Simulation summary

When Nb6Mo5W (Imm2) is calculated with DFT (r2SCAN), the volumetric mass density is 10.15 g/cm^3, the average nearest-neighbor distance is 2.778 Å, the a is 4.553 Å, the lattice parameter b is 13.63 Å, the lattice parameter c is 6.439 Å and the mean interatomic distance between tungsten and its 8 nearest neighbouring atoms is 2.788 Å.
When Cm3Si6N11 (P4bm) is calculated with DFT (r2SCAN), the ΔE_hull is 0.0 meV per atom, the atomization energy per atom is 6.06 eV atom⁻¹, the volumetric mass density is 7.24 g/cm^3, the net magnetic moment is 7 μB per formula unit and the ΔE_f with SOC is -1.446 eV atom⁻¹.
When Ac2O3 (P-3m1) (spin-unpolarized) is calculated with DFT (r2SCAN), the average volume per atom is 18.3 Å³/atom. In experiments on Ac2O3 (P-3m1), the volume is 18.16 Å³/atom (diffraction).
When Mn2Pd5Cu (I4/mmm) is calculated with DFT (PBEsol), the density of states N(E) averaged over approximately E_F ± 0.2 eV is 0.750 states/eV per atom, the spin polarization near the Fermi level is 13.17 % and the largest atomic spin magnetic moment is 3.792 μB.